According to r2SCAN meta-GGA, Sc2SnO in Pnma has a mean atomic volume of 19.5 Å³ per atom. At the r2SCAN meta-GGA level, Sr3Ga4 in Immm shows a mean atomic volume of 28.8 Å³ per atom. According to DFT (PBEsol), HgCd3SeTe3 in P3m1 has a mean atomic volume of 32.7 Å³ per atom. According to r2SCAN meta-GGA, Mn6AlGe in Pm-3 has a mean atomic volume of 14.2 Å³ per atom. According to DFT (PBEsol), CrNi2Ag in P4/mmm has a mean atomic volume of 12.1 Å³ per atom. According to r²SCAN+U+rVV10, V2Cl3F in C2/m has a mean atomic volume of 21.1 Å³ per atom. According to r²SCAN+rVV10, MnInSn2S5 in P21 has a mean atomic volume of 24.1 Å³ per atom. According to PET-MAD-S 1.6 (machine-learned potential), ScGaO3 in R32 has a mean atomic volume of 10.7 Å³ per atom. According to DFT (PBEsol), MoRuIrO6 in P3m1 has a mean atomic volume of 9.5 Å³ per atom. According to r²SCAN+rVV10, Al5Sb3Se3 in Pmm2 has a mean atomic volume of 28.0 Å³ per atom. At the SOGGA level, Ga4NP2As in Cm (-1.5% uniaxial strain along [001]) shows a mean atomic volume of 17.8 Å³ per atom. At the r2SCAN meta-GGA level, TaCrW2C3 in R3m (external pressure of 12 GPa) shows a mean atomic volume of 10.6 Å³ per atom. At the r²SCAN+rVV10 level, KSrHgI5 in C2/c shows a mean atomic volume of 45.5 Å³ per atom. At the r2SCAN meta-GGA level, VFeB6 in Pmmn shows a mean atomic volume of 7.5 Å³ per atom. When unstrained MgTe (P63mc) is measured, the volume is 32.42 Å³/atom (diffraction). At the DFT-LDA level, MgTe in F-43m (-2.4% uniaxial strain along [001]) shows a mean atomic volume of 32.1 Å³ per atom. According to r2SCAN meta-GGA, KPuO2 in P63/mmc has a mean atomic volume of 17.4 Å³ per atom. At the r2SCAN meta-GGA level, Ba6Ag16N in Im-3m shows a mean atomic volume of 23.9 Å³ per atom. At the rVV10 level, NbSn2Se2S4 in C2/m (biaxially strained by +0.75% in the (001) plane) shows a mean atomic volume of 24.3 Å³ per atom. As measured, Ta5B6 (Cmmm) has a volume of 10.61 Å³/atom (diffraction). At the r2SCAN meta-GGA level, Ta5B6 in Cmmm shows a mean atomic volume of 10.6 Å³ per atom. At the PET-OMat-S (machine-learned potential) level, Ag2BiTlSe4 in C2/m shows a mean atomic volume of 24.5 Å³ per atom. At the r2SCAN meta-GGA level, a randomly substituted solid solution of Bi12Ti0.667Sn0.333O20 in I23 shows a mean atomic volume of 16.2 Å³ per atom. At the r2SCAN meta-GGA level, NaCa3RhO6 in R-3c shows a mean atomic volume of 12.3 Å³ per atom. According to r2SCAN meta-GGA, Tl3TaO4 in P63 has a mean atomic volume of 24.7 Å³ per atom. At the r²SCAN0 level, Cs4Re2O9 in P4/n shows a mean atomic volume of 28.1 Å³ per atom.